Simulation summary

When LaRhIn5 (space group P4/mmm) is calculated with r2SCAN, the λep is 0.26, the relative contribution of the three lowest phonon branches to λ is 22 %, the superconducting transition temperature is 0.00 K, the Tc (anisotropic) is 0.00 K, the electronic heat capacity coefficient renormalised by electron-phonon coupling is 6.6 mJ/(K² mol of formula units) and the spin-summed density of states at the Fermi energy is 0.32 per eV per atom. As measured, LaRhIn5 (P4/mmm) has a Sommerfeld coefficient of 5.698 mJ/(mol K²) (from the heat capacity).
When the tantalum silicide TaSi2 (space group I4/mmm, tetragonal) is calculated with r2SCAN, the λep is 0.31, the relative contribution of the three lowest phonon branches to λ is 38 %, the superconducting transition temperature is 0.00 K, the Tc (anisotropic) is 0.00 K, the electronic heat capacity coefficient renormalised by electron-phonon coupling is 2.4 mJ/(K² mol of formula units) and the spin-summed density of states at the Fermi energy is 0.26 per eV per atom. When TaSi2 (P6222) is measured, the superconducting temperature is 0.353 K and the Sommerfeld coefficient is 3.21 mJ/(mol K²) (low-temperature specific heat).
We ran r2SCAN on the yttrium aluminum silicide YAl2Si2 (space group P-3m1, trigonal) and found that its λep is 0.28, its relative contribution of the three lowest phonon branches to λ is 36 %, its superconducting transition temperature is 0.00 K, its Tc (anisotropic) is 0.00 K, its electronic heat capacity coefficient renormalised by electron-phonon coupling is 4.6 mJ/(K² mol of formula units) and its spin-summed density of states at the Fermi energy is 0.31 per eV per atom. Experimentally, YAl2Si2 (P-3m1) has a Sommerfeld coefficient of 5.9 mJ/(mol K²) (CaAl2Si2 type, polycrystal, sample contains up to 5% Al impurity, relaxation calorimetry).